δ′-NbN, +2% biaxial strain in the (0001) plane
functional: PBE
frequency of the lowest Γ-point optical mode (negative values denote imaginary frequencies): 148.3 cm-1

Sn6Ge5Si in P1, neutral point defect H_i, 24-atom cell, from the pure elements
functional: PET-OMAD-S (machine-learned potential)
formation energy: 0.83 eV

Th(SeO3)(SeO4) in P2_1/c, no spin
functional: r2SCAN
ρ_calc: 5.44 g cm⁻³
cohesive energy Ec: 4.88 eV atom⁻¹

pyrite FeS2, at 20 GPa
functional: PET-OMAD-S (machine-learned potential)
remark: without LO-TO splitting
highest phonon wavenumber at q = 0 (without LO–TO splitting): 498 cm-1
observed: FeS2 (pyrite, cubic, Pa-3) at ambient pressure: highest zone-centre phonon 430 cm⁻¹ (single crystal, 300 K, micro-Raman)

Cs2GeCl6 in Fm-3m
functional: PBEsol
νH: 0.272
aggregate compressional wave velocity VP: 2.401 km s⁻¹
transverse sound velocity vt of the polycrystalline aggregate: 1.343 km s⁻¹
elastic Debye temperature θD: 143.9 K

CaMnGe in Amm2
functional: r2SCAN
theoretical direct gap Eg^dir: 0.19 eV

zinc-blende BP
functional: revPBE
theoretical minimum direct band gap: 3.426 eV
observed: BP (F-43m): smallest direct gap 4.25 eV (film, photo- and electroreflectance)

ScZr2Te6 in P-31m
functional: PBE
ρ_calc: 5.77 g cm⁻³
E_hull (compound itself excluded from the hull): 26 meV per atom
cohesive energy Ec: 4.36 eV atom⁻¹
DOS at the Fermi level: 0.28 per eV per atom

HBO2 in R3
functional: r2SCAN+rVV10
heat of formation: -2.02 eV atom⁻¹
observed: HBO2 (phase not stated): formation enthalpy -804.6 kJ/mol (298 K)

Ag2AuI3 in Cmc21
functional: r2SCAN+rVV10
bulk modulus K: 17 GPa

ZnAl2Te4 in I-4
functional: r2SCAN
electron band mass: 0.31 m0

PtTlBi in F-43m, wavelength: 633, thickness: 10
functional: PBEsol
lowest plasma energy Ep over electric-field directions: 6.11 eV
reflectivity at 633 nm: 77 %
−ε′/ε″ (633 nm): 1.11
CIE 1976 lightness (L*): 88
CIELAB a*: -2
b*: 17

Fe2VO5 in Cc
functional: r2SCAN+U
theoretical direct gap Eg^dir: 1.35 eV

Ba2HfSnO6 in Fm-3m
functional: a calculation of effective masses (r2SCAN on HSE06's structure, without spin-orbit coupling)
absolute VBM offset between spin channels: 0.00 eV

Ca5Ga3 in I4/mcm
functional: PBE
volume per atom: 29.5 A^3/atom

LiAu5O8 in P-4m2
functional: r2SCAN
shear modulus: 22 GPa
tensile modulus: 62 GPa

InAlP2 in P-4m2
functional: GW (G₀W₀@PBE)
theoretical bandgap: 2.26 eV
observed: Al0.5In0.5P (alloy, F-43m): smallest direct gap 2.61 eV (film, 6e+17 carriers per cm³, p-type cladding layer in laser structure, photoreflectance)

YNi4B in P6/mmm
functional: r2SCAN+rVV10
ρ_calc: 7.69 g cm⁻³
E_hull (compound itself excluded from the hull): -32 meV per atom
cohesive energy Ec: 5.51 eV atom⁻¹
DOS at the Fermi level: 0.38 per eV per atom

Lu2NiIrO6 in P2_1/c
functional: r2SCAN+U
ρ_calc: 10.50 g cm⁻³
E_hull (compound itself excluded from the hull): 47 meV per atom

MgH3SCl3 in Pm
functional: LDA
attenuation length at a wavelength of 30.4 nm from time-dependent DFT: 292.5 nm
attenuation length at a wavelength of 58.4 nm from time-dependent DFT: 12.6 nm
reflectivity at 30.4 nm (TDDFT): 0.29 %
reflectivity at 58.4 nm (TDDFT): 9.7 %
α⁻¹(30.4 nm)/α⁻¹(58.4 nm): 23.3

MnPdF6 in R-3
functional: r2SCAN+U fit to orders
spin-wave bandwidth (total-energy mapping method): 12 meV
Curie-Weiss temperature from energy mapping: 9 K
magnon velocity from energy mapping: 4.7 km s⁻¹
T_N^MF (total-energy mapping): 88 K

BaSe3 in P-42_1m
functional: SCAN
mh* (harmonic average over directions): 0.959 m0

K11Nb11V6O48 in P-3m1
functional: r2SCAN+rVV10
volume per atom: 14.2 A^3/atom

Os2B in P6_3/mmc
functional: r2SCAN
magnetic moment per atom: 0.00 Bohr magnetons per atom

BaMn2P2 in I4/mmm
functional: HSE06
theoretical direct gap Eg^dir: 1.19 eV

GaAlBAs3 in P3m1
functional: HSE03
theoretical minimum direct band gap: 0.787 eV

Li2Pd3As2O12 in P-1
functional: r2SCAN
ρ_calc: 5.29 g cm⁻³
E_hull (compound itself excluded from the hull): 25 meV per atom
cohesive energy Ec: 4.00 eV atom⁻¹

NaCl-type NaH
functional: PBE+D3(BJ)
static dielectric constant κ: 8.6

Sc3Mg2NiPb3 in P6_3/mcm
functional: r2SCAN
theoretical bandgap: 0.00 eV

4H-Ge, started as P63/mmc
functional: PET-OMAD-S (machine-learned potential)
elastic Debye temperature θD: 322.5 K
observed: Ge (diamond, Fd-3m): Debye temperature 370 K

C15 ZrMo2 in Fd-3m, +2.4% biaxial strain in the (001) plane
functional: PET-OMat-S (machine-learned potential)
energy difference ΔE with respect to the unstrained lattice: 13.84 meV per atom
average in-plane normal stress (+ tensile, − compressive): 4.909 GPa

LiNi2Ge2 in P-3m1
functional: r2SCAN
electrical resistivity at 300 K: 10.2 μΩ-cm